When Ti2Al3Pt3 (space group R-3m) (2 + 2 superlattice) is calculated with HSEsol, the theoretical VBM–CBM gap is 0.00 eV.

We ran r2SCAN+rVV10 on H8O8P2 (space group #56) and found that its theoretical VBM–CBM gap is 6.34 eV.

We ran HSE06 hybrid DFT on ThAsTe (space group P4/nmm) and found that its theoretical VBM–CBM gap is 0.00 eV.

When Co5Nb (space group #65) is calculated with HSE06 hybrid DFT, the theoretical VBM–CBM gap is 0.00 eV.

When W2RuN3 (space group #8) is calculated with rev-vdW-DF2, the theoretical VBM–CBM gap is 0.00 eV.

We ran HSE06 hybrid DFT on InCu2Sn3 (space group #187) (constrained to the Ag3Cu2In lattice) and found that its theoretical VBM–CBM gap is 0.00 eV.

When Ca2Sr2NF5 (space group #71) is calculated with HSE06 hybrid DFT, the theoretical VBM–CBM gap is 3.27 eV.

When half-Heusler IrTiAs is calculated with HSE06 hybrid DFT, the theoretical VBM–CBM gap is 1.55 eV.

We ran HSE06 hybrid DFT on CaPdNpSe3 (space group P21/m) and found that its theoretical VBM–CBM gap is 0.00 eV.

When Cd2Cu2Ba2S5 (C2/m) is measured, the band gap is 2.21 eV (UV-vis diffuse reflectance). We ran SG4 on Cd2Cu2Ba2S5 (space group #12) and found that its theoretical VBM–CBM gap is 1.23 eV.

When Al2Tm3 (space group #136) is calculated with r2SCAN meta-GGA (remark: 4f levels left out), the theoretical VBM–CBM gap is 0.00 eV.

We ran GGA-PBEsol on GaBP2 (space group #156) (+2.4% biaxial strain parallel to (10-10), zero out-of-plane strain) (remark: doubtful: the gap is so narrow that the bands may be crossed or inverted) and found that its theoretical VBM–CBM gap is 0.05 eV.

When MoBiO3 (space group #1) is calculated with r2SCAN+rVV10, the theoretical VBM–CBM gap is 0.00 eV.

When Al3TiY2 (space group #166) is calculated with GGA-PBEsol, the theoretical VBM–CBM gap is 0.00 eV.

Experiment gives Tl4GeS4 (phase not stated) a band gap of 2.1 eV. We ran HSE06 hybrid DFT on Tl4GeS4 (space group #9) and found that its theoretical VBM–CBM gap is 2.31 eV.

Experimentally, Ga2Te2Se (defect zincblende, vacancies without long-range order, F-43m) has a band gap of 1.27 eV (optical transmission and reflectance). We ran HSE06 hybrid DFT on Ga2Te2Se (space group #9) and found that its theoretical VBM–CBM gap is 1.94 eV.

We ran HSE06 hybrid DFT on Pr2NbO8As (space group #119) (remark: 4f levels left out) and found that its theoretical VBM–CBM gap is 6.03 eV.

When beta-germanium nitride (pressure: 5 GPa) is calculated with HSE06 hybrid DFT, the theoretical VBM–CBM gap is 4.11 eV.

We ran DFT-LDA on BaAgBi (space group P63/mmc) and found that its theoretical VBM–CBM gap is 0.00 eV.

When ZnSnAsP (space group R3m) is calculated with r2SCAN meta-GGA, the theoretical VBM–CBM gap is 0.24 eV.

We ran HSE06 hybrid DFT on Sc2CuAgSn2 (space group P3m1) and found that its theoretical VBM–CBM gap is 0.00 eV.

When the (001) surface of Ca2BN2F (space group Pnma) (5.0 Å film) is calculated with r2SCAN meta-GGA, the theoretical VBM–CBM gap is 1.38 eV.

We ran GGA-PBEsol on NbTa3K4O12 (space group #229) (+2% biaxial strain parallel to (111), zero out-of-plane strain) and found that its theoretical VBM–CBM gap is 1.78 eV.

We ran r2SCAN+rVV10 on FeSbSe (space group #14) and found that its theoretical VBM–CBM gap is 0.72 eV.

When Zn2Mg5O7 (space group #12) is calculated with HSE06 hybrid DFT, the theoretical VBM–CBM gap is 4.62 eV.

We ran r2SCAN meta-GGA on L21 InCu2Sc and found that its theoretical VBM–CBM gap is 0.00 eV.

When Co6C13O12S2 (space group Cc) is calculated with HSE06 hybrid DFT, the theoretical VBM–CBM gap is 2.59 eV.

When NiBaTe2O8 (space group #148) (magnetic moments in a 120° spiral) is calculated with HSE06 hybrid DFT, the theoretical VBM–CBM gap is 2.47 eV.

We ran GGA-PBEsol on CdZnO2 (space group #123) (+1.2% [001] uniaxial strain) and found that its theoretical VBM–CBM gap is 0.00 eV.

When Rb2InScS4 (space group P-3m1) is calculated with HSE06 hybrid DFT, the theoretical VBM–CBM gap is 3.05 eV.

We ran HSE06 hybrid DFT on YbSeO3Cl (space group #62) and found that its theoretical VBM–CBM gap is 4.09 eV.

When AsAtO5 (space group #9) is calculated with r2SCAN meta-GGA, the theoretical VBM–CBM gap is 2.77 eV.